Computed values

Task: estimate the r2SCAN+rVV10 result for C16H24N6O6S2 (space group P-1).
Answer: hole mass (along b) 3.2 m_e and hole mass (at 28° from a) 43 m_e

Q: What does r2SCAN give for Sc13Sn2 (space group P-1)?
A: The states at Fermi level with spin-orbit coupling is 1.05 per eV per atom.

Q: What does r2SCAN give for Pt2Zn3Sn2 (space group P63/mmc)?
A: The mean Bader basin volume (Pt) is 23.0 Å³, the mean Bader basin volume (Zn) is 13.5 Å³ and the mean Bader basin volume (Sn) is 20.4 Å³.

Task: estimate the r2SCAN result for Y2Ir4AlSi3 (space group P-4m2).
Answer: interband ε2 (3 eV) 10 and interband ε2 (5 eV) 7.5

Q: What does r2SCAN+rVV10 give for GeAsP (space group P21)?
A: The electrons per atom (filled shells, Ge 4s) is 1.3, the band centre from the valence band top (filled shells, Ge 4s) is -9.10 eV, the electrons per atom (filled shells, Ge 4p) is 2.5, the electrons per atom (filled shells, As 4s) is 1.7, the band centre from the valence band top (filled shells, As 4s) is -10.41 eV and the electrons per atom (filled shells, As 4p) is 3.3.

Task: estimate the r2SCAN+rVV10 result for the dilute point defect Zr_Sn in α-stannous oxide.
Answer: heat of solution at saturation 3.41 eV, change of volume -6.6 Å³ per solute atom, solute moment 0.1 μB and strongest binding with a neighbouring vacancy 1.39 eV

Task: estimate the r2SCAN+U result for HfMoO4 (space group I41/amd).
Answer: sizes of spin moments (with spin-orbit coupling, Mo) 1.31 μB and net spin moment (with spin-orbit coupling) 2.00 μB per formula unit

Task: estimate the r2SCAN with HSE06 band edges result for the interface between crystalline Nb3WC4 and ZrO2, interfacial oxygen 4.5 nm⁻² (remark: a learned potential made the glass; doubtful).
Answer: hole barrier 3.838 eV

Task: estimate the r2SCAN result for Zr4InSi4 (space group Immm) (remark: the crystal is unstable).
Answer: energy given off on taking up solid Al 0.28 eV per Al atom

Q: What does r2SCAN give for CaLaPt4 (space group F-43m)?
A: The mean Bader basin volume (Ca) is 12.7 Å³, the mean Bader basin volume (La) is 19.9 Å³ and the mean Bader basin volume (Pt) is 20.8 Å³.

Task: estimate the r2SCAN result for ScHf4Ru5 (space group P4/mmm).
Answer: states at the Fermi level 0.23 per eV per atom

Task: estimate the r2SCAN+U result for K4NpO5 (space group P-1).
Answer: electrons per atom (filled shells, O 2p) 4.8 and band centre from the valence band top (filled shells, O 2p) -1.49 eV

Experiment gives GaN (P63mc) a volume of 11.52 Å³/atom (diffraction).
Task: estimate the TPSS result for rock-salt gallium(III) nitride.
Answer: volume 9.6 Å³/atom

Task: estimate the r2SCAN+rVV10 result for P-6m2 TaN(10-10) on Cmcm ZrSi2(010).
Answer: work of separation 2.74 J/m² and shortest distance across 2.16 Å

Q: What does r2SCAN give for ScTi5Pd6 (space group Immm)?
A: The states at the Fermi level per eV per atom of its element (Sc 3d) is 0.64, the states at the Fermi level per eV per atom of its element (Ti 3d) is 1.29 and the states at the Fermi level per eV per atom of its element (Pd 4d) is 0.28.

Q: What does r2SCAN+rVV10 give for Rb2CuVS4 (space group Fddd)?
A: The rms displacement at 298 K (Rb, a) is 0.152 Å, the rms displacement at 298 K (Rb, b) is 0.149 Å, the rms displacement at 298 K (Rb, c) is 0.147 Å, the rms displacement at 298 K (Cu, a) is 0.097 Å, the rms displacement at 298 K (Cu, b) is 0.140 Å and the rms displacement at 298 K (Cu, c) is 0.153 Å.

Q: What does rev-vdW-DF2 give for bismuth selenoiodide (BiSeI) (space group P-3m1)?
A: The barrier to sliding, at the harder gap if there are two is 3.47 meV/Å².

As measured, SiSe2 (phase not stated) has a band gap of 2.4 eV.
Task: estimate the HSE06 result for orthorhombic silicon diselenide.
Answer: theoretical band gap 2.63 eV

As measured, MoTe2 (P63/mmc) has a volume of 24.96 Å³/atom (diffraction).
Task: estimate the r2SCAN result for molybdenum ditelluride (MoTe2) (space group Pnnm).
Answer: volume 23.9 Å³/atom

Task: estimate the PBEsol result for Rb5RhSeO2 (space group P4/mmm).
Answer: formation energy -0.96 eV/atom

Q: What does r2SCAN give for Mg2RhSi2 (space group P4/mbm)?
A: The volume is 16.1 Å³/atom.

Q: What does r2SCAN give for Sr2AuIn6 (space group P-3m1)?
A: The colour CIELAB (L*) is 84, the colour CIELAB (a*) is 0.00, the colour CIELAB (b*) is 5 and the colour CIELAB (C*) is 5.

Task: estimate the r2SCAN+rVV10 result for Y3BBi (space group Cmmm).
Answer: nearest neighbours (Y–B) 2.50 Å and nearest neighbours (Y–Bi) 3.42 Å

Q: What does r2SCAN+U give for ZnCoCm2O6 (space group R-3)?
A: The hole mass (in the ab plane) is 6.7 m_e and the hole mass (along c) is 16 m_e.